crystal  symmetry  system  experiment  functional  calculated band gap [eV]
AuSrSi2P3  P21/m  -  -  HSE  1.19
PdAu2F8 (palladium gold fluoride)  P21/c  -  -  HSE  3.35
Co3Al2Se6 (cobalt aluminum selenide)  R3  -  -  HSE  1.82
MgMnVB2O6  Pnn2  -  -  HSE  3.41
CsNbMoO6 (cesium niobium molybdenum oxide)  P3  -  -  HSE  4.49
Ba3Mg2As4 (barium magnesium arsenide)  C2/m  pressure: 4.5 GPa  -  r2SCAN0  0.31
KPuN2 (potassium plutonium nitride)  R-3m  -  -  r²SCAN  0.00
ZrTe4 (zirconium telluride)  P21/m  -  -  r2SCAN+rVV10  0.34
CuAu-ordered GaAlAs2  P-4m2  at 3 GPa  -  GGA-PBEsol  1.12
Sr-In-Al compound Sr3In4Al2  C2/m  (010) surface plane, 4.9 Å thin film  -  HISS  0.00
BaMoS4  I41/a  -  -  HSE  1.88
C16H19ClO2S  P-1  -  -  HSE  4.10
ordered Hg0.4Zn0.6S0.2Se0.8  R3m  -  -  B3PW91  1.13
InSbTe3  P21/m  lattice fixed to that of BiSbTe3  -  HSE  0.47
Ca7TiN6  Ibam  -  -  HSE  2.19
β-gallium(II) sulfide  -  -  band gap = 2.5 eV  HSE06+D3  2.18
Ba2SrZn2  Cmmm  -  -  r²SCAN  0.00
CdPt2Si2  C2/m  -  -  rev-vdW-DF2  0.00
Hf-Mn-Pt compound HfMn3Pt12  P4/mmm  -  -  r²SCAN  0.00
Y5ScN6 (yttrium scandium nitride)  C2/m  -  -  HSE  1.05
MgHg2S3  Imm2  -  -  HSE  1.50
GaAl2N3  I4/mmm  -  GaAl2N3 (alloy, P63mc): band gap = 4.87 eV (film, optical transmittance and reflectance)  ωB97X  8.97
Sr2PoO4  Pbam  -  -  r²SCAN  1.61
C2N2O6S2  C2/c  pressure: 6 GPa  -  HSE06+D3(BJ)  5.27
AgYTeSe  P2/m  -  -  HSEsol  1.18
RaSrEuBiO6  P-1  -  -  r²SCAN  0.47
LiBaAlF6  P21/c  -  -  G0W0 with spin-orbit coupling  12.44
SrAg2Si2 (strontium silver silicide)  I4/mmm  -  -  r²SCAN  0.00
Mn3Cr2Te8 (manganese chromium telluride)  P-3m1  -  -  HSE  0.00
RbAlI3 (rubidium aluminum iodide)  P21/c  -  -  HSE  3.86
PSeCl9  Ima2  -  -  r2SCAN+rVV10  2.46
LaI3  Cmcm  -  band gap = 3.3 eV  HSE  2.65